Simulation summary

PET-OMAD-S (machine-learned potential) run on Te5Se [P1] finished: mean coefficient of linear thermal expansion at T = 300 K = 1.978 ppm/K, Gruneisen gamma at 300 K = 0.122, isobaric heat capacity at 300 K = 147.12 J/(mol K), standard entropy at 298.15 K = 289.56 J/(mol K)
DFT-r2SCAN run on Mg2Pd3O8 [C2/m] finished: vibrational entropy at 50 K = 9 J/(mol K), vibrational entropy at 100 K = 38 J/(mol K), vibrational entropy at 200 K = 120 J/(mol K), vibrational entropy at 298 K = 202 J/(mol K), vibrational entropy at 600 K = 390 J/(mol K), vibrational entropy at 1000 K = 546 J/(mol K)
PET-OMAD-S (machine-learned potential) run on aluminum orthoniobate (AlNbO4) [P2/c] finished: lowest q = 0 optical phonon frequency ν_opt (minus sign if imaginary) = 149.4 cm^-1, mean coefficient of linear thermal expansion at T = 300 K = 5.439 ppm/K, Gruneisen gamma at 300 K = 1.090, isobaric heat capacity at 300 K = 107.40 J/(mol K), standard entropy at 298.15 K = 88.14 J/(mol K); vs experiment: AlNbO4 (C2/m): heat capacity = 98.88 J/(mol K) (polycrystal, 273 K, DSC)
r2SCAN+rVV10 run on Ba3OSe2 [C2/c] finished: vibrational entropy at 50 K = 51.0 J/(mol K), vibrational entropy at 100 K = 117.0 J/(mol K), vibrational entropy at 200 K = 204.0 J/(mol K), vibrational entropy at 298 K = 260.4 J/(mol K), vibrational entropy at 600 K = 362.4 J/(mol K), vibrational entropy at 1000 K = 438.0 J/(mol K)
DFT-r2SCAN run on Sr2Ru2Ge2N [C2/m] finished: hull distance = 0.0 meV atom⁻¹, E_coh = 4.74 eV atom⁻¹, density of states at the Fermi level = 0.40 per eV per atom, unenhanced Sommerfeld coefficient γ = 6.51 mJ/(mol K²), volumetric mass density = 6.32 g/cm^3
DFT-r2SCAN run on La2IrPdAs2O2 [P-4m2] finished: hull distance = 29 meV atom⁻¹, E_coh = 5.84 eV atom⁻¹, density of states at the Fermi level = 0.44 per eV per atom, unenhanced Sommerfeld coefficient γ = 8.32 mJ/(mol K²), volumetric mass density = 8.48 g/cm^3, ΔEf with SOC = -2.028 eV atom⁻¹
PBEsol+DMFT run on Nb3W4Mo4, (100) thin film, thickness t ≈ 14 Å (ordered-cell indices), Co substitution at the outermost W sites finished: electronic specific-heat coefficient γ = 36.34 mJ/(mol K²)
DFT-r2SCAN run on ZrTiN2 [P4/mmm] finished: constant-volume heat capacity at 50 K = 8.0 J/(mol K), constant-volume heat capacity at 100 K = 30.0 J/(mol K), constant-volume heat capacity at 200 K = 61.6 J/(mol K), constant-volume heat capacity at 298 K = 77.6 J/(mol K), constant-volume heat capacity at 600 K = 93.2 J/(mol K), constant-volume heat capacity at 1000 K = 97.2 J/(mol K)
PBEsol+DMFT run on Nb2MoRh [Fm-3m] finished: electronic specific-heat coefficient γ = 12.328 mJ/(mol K²)
r2SCAN+rVV10 run on Si18.8La9Zr8.3O56.2N7.7 glass (remark: a learned potential made the glass) finished: phonon entropy Sph (T = 300 K) = 2.12 k_B per atom, ZPVE = 84.3 meV atom⁻¹
DFT-r2SCAN run on SrCd2P2 [P-3m1] finished: vibrational entropy at 50 K = 24.5 J/(mol K), vibrational entropy at 100 K = 69.0 J/(mol K), vibrational entropy at 200 K = 137.0 J/(mol K), vibrational entropy at 298 K = 182.5 J/(mol K), vibrational entropy at 600 K = 267.0 J/(mol K), vibrational entropy at 1000 K = 330.5 J/(mol K)
PBEsol+DMFT run on Pd2NiSb6(10-10) surface [P-31m], 11.4 Å slab finished: electronic specific-heat coefficient γ = 13.365 mJ/(mol K²)